Within PET-OMat-S (machine-learned potential), zinc-blende boron nitride (+3% uniaxial strain along [110]) is found to have an average volume per atom of 6.1 Å^3/atom. Measurements on unstrained BN (F-43m) find a volume of 5.91 Å³/atom (diffraction).
Within DFT (r2SCAN), Li<sub>2</sub>HSCl in Pnma, orthorhombic is found to have a mass density of 1.54 g/cm^3 and an energy of cohesion of 3.25 eV per atom.
Within r²SCAN+rVV10, KCrSnS4 in P21/m is found to have an average volume per atom of 24.2 Å^3/atom.
NaAu2 in Fd-3m was studied in anisotropic Eliashberg theory in PBEsol, where its anisotropic Eliashberg T<sub>c</sub> equals 0.0 K.
Na<sub>2</sub>(BF<sub>4</sub>)(BH<sub>4</sub>) in P-42m, tetragonal was studied in DFT (r2SCAN), where its net spin moment equals 0.00 μB per atom.
Within DFT (r2SCAN), LuMo<sub>6</sub>AsS<sub>7</sub> in P1, triclinic is found to have a heat of formation of -0.90 eV per atom.
Rb2AgRhI6 in Fm-3m was studied in r²SCAN+rVV10, where its mass density equals 5.28 g/cm^3, its energy relative to the most stable decomposition products equals 72 meV per atom and its energy of cohesion equals 2.76 eV per atom.
LaOS in C2/m, monoclinic was studied in r²SCAN+rVV10, where its heat of formation equals -2.91 eV per atom.